{"formula": "orthorhombic SrAg2InAl intermetallic", "sg": "Imm2, #44", "xc": "DFT (r2SCAN)", "imaginary part of the interband dielectric function at 3 eV": 5.5, "imaginary part of the interband dielectric function at 5 eV": 4.2}
{"formula": "Sr2Cu3AlGe4", "sg": "P-4m2", "xc": "DFT (r2SCAN)", "Tc with μ* = 0.10 [K]": 0.24, "Tc with μ* = 0.16 [K]": 0.00}
{"formula": "trigonal BaSr2Bi2 intermetallic", "sg": "P-3m1, #164", "case": "at a temperature of 300 K", "xc": "r2SCAN+rVV10", "lattice contribution to the thermal conductivity [W/(m K)]": 1.5, "κL (isotopically pure) [W/(m K)]": 1.5, "lattice contribution to the thermal conductivity with 100 nm grains [W/(m K)]": 1.1, "lattice component of thermal diffusivity [mm²/s]": 1.6, "isochoric volumetric heat capacity [MJ/(m³ K)]": 0.93, "anharmonic phonon line width in % of frequency (heat-capacity-weighted average)": 2.2}
{"formula": "amorphous Ge37As23Se40", "xc": "r2SCAN+rVV10", "remark": "a learned potential made the glass; its conductivities tend to be high", "minimum thermal conductivity at 300 K (Cahill-Pohl model) [W/(m K)]": 0.37, "Cahill-Pohl minimum thermal conductivity at high temperature [W/(m K)]": 0.38, "speed of sound (longitudinal) [km s⁻¹]": 2.85, "shear wave velocity [km s⁻¹]": 1.60}
{"formula": "PrCo2In", "sg": "Pmma", "xc": "DFT (PBEsol)", "compression modulus [GPa]": 90}
{"formula": "fluorite titanium dioxide", "xc": "DFT (PBEsol)", "remark": "without LO-TO splitting", "highest Γ-point phonon frequency [cm⁻¹]": 578, "experimental value": "TiO2 (P42/mnm): highest zone-centre phonon 828 cm⁻¹ (300 K, polarised Raman)"}
{"formula": "orthorhombic SZO", "sg": "Pnma, #62", "xc": "DFT (r2SCAN)", "E_f [eV/atom]": -3.6, "experimental value": "formation enthalpy -1767.3 kJ/mol (298 K)"}
{"formula": "Pd5NiGe4", "sg": "Pm", "case": "+1.5% uniaxial strain along [100], other dimensions held", "xc": "hybrid DFT (HSE06)", "calculated energy gap [eV]": 0.0}